When AuMgP in P63/mmc is calculated with r²SCAN, the average volume per atom is 18.2 Å³/atom. When mobile electrons in La2MgS5Zn in Cmc21 is calculated with r²SCAN + SOC, the (PF/τ)_max (300 K) is 4.0 ×10¹⁰ W/(m K² s), the (PF/τ)_max (600 K) is 10 ×10¹⁰ W/(m K² s) and the (PF/τ)_max (900 K) is 16 ×10¹⁰ W/(m K² s). We ran r²SCAN on Pb5SrTe6 in C2/m (at the lattice parameters of SrCa5Te6) (remark: without LO-TO splitting) and found that its highest optical phonon frequency at Γ is 140 cm^-1. When OZn is calculated with r²SCAN + SOC (remark: The undoped crystal's own electrons and holes change the coefficient by 10 μV/K or more up to 10¹⁸ per cm³ at 900 K, and the second set's often at heavier doping and lower temperature too. Those values hang on the gap, and on giving electrons and holes the same relaxation time. r2SCAN usually makes a gap too narrow. HSE06 gives these bands a gap of 2.52 eV), the intrinsic Seebeck coefficient at 900 K with DOS scattering is -659 μV K⁻¹. We ran r²SCAN on Mg3Cd3Se2Te4 in Cm and found that its electron effective mass m* is 0.15 mₑ. When CaMnO3 in Pnma is calculated with r²SCAN+U, the maximum altermagnetic spin splitting is 0.16 eV, the average AM spin splitting is 0.021 eV and the stabilization energy of the best altermagnetic state over the best non-altermagnetic state is 0.5 meV per magnetic atom. When Ba3O18P4V2 in P-1 is calculated with r²SCAN (remark: without LO-TO splitting), the highest optical phonon frequency at Γ is 1153 cm^-1. When the (100) face of BiFrPb in Imm2 (film thickness 10.3 Å) is calculated with r²SCAN, the surface IP is 3.23 eV. We ran r²SCAN+rVV10 with HSE06 band edges on hydrogen at an interstitial site (H_{i}) in dehydroxylated pyrophyllite (Al2O11Si4) and found that its ε(+/−) − Ev is 3.81 eV and its Ec − ε(+/−) is 2.30 eV. We ran GGA-PBEsol on Cu3Ti-type Cu3Sn ((001) in-plane biaxial strain of +1.6%) and found that its lowest optical phonon frequency at Γ (imaginary shown as negative) is 93.58 cm^-1. When AgO12Ru3 in R3c is calculated with r²SCAN, the Curie point is 36 K, the T_MFA is 65 K, the paramagnetic Curie temperature θp is 65 K, the bandwidth of spin-wave excitations is 145 meV, the spin-wave exchange stiffness D is 274 meV Å² and the exchange stiffness constant Aex is 0.32 pJ/m. When the junction between In0.8125Ga0.1875P and In0.9375Al0.0625P grown on In0.8125Ga0.1875P(110) is calculated with HSE06 + SOC, the ΔEc (second layer relative to the first layer) is 0.0616 eV, the ΔEv (first layer relative to the second layer) is -0.0282 eV, the computed band gap Eg of the first layer is 1.52 eV and the computed band gap Eg of the second layer is 1.56 eV. We ran r²SCAN on Mo3Nb2Ta2 in R-3m and found that its reflectance (λ = 450 nm) is 59 %, its reflectance (λ = 550 nm) is 60 %, its reflectance (λ = 633 nm) is 61 % and its reflectance (λ = 650 nm) is 62 %. When PS2SnY4 in P2/m is calculated with r²SCAN, the occupied P 3p band center relative to the Fermi level is -3.17 eV, the number of electrons in occupied 3p states per S atom is 4.7 and the occupied S 3p band center relative to the Fermi level is -4.99 eV. We ran r²SCAN+rVV10 on BiSb2Sn2 in R-3m and found that its number of electrons in occupied 5s states per Sn atom is 1.6, its occupied Sn 5s band center relative to the Fermi level is -7.00 eV, its number of electrons in occupied 5p states per Sn atom is 2.4, its occupied Sn 5p band center relative to the Fermi level is -3.33 eV, its number of electrons in occupied 6s states per Bi atom is 1.9 and its occupied Bi 6s band center relative to the Fermi level is -11.02 eV. We ran SCAN on B2 GaRu in Pm-3m ((001) in-plane biaxial strain of -1.5%) and found that its average volume per atom is 13.1 Å³/atom. When unstrained GaRu (Pm-3m) is measured, the volume is 13.64 Å³/atom (diffraction).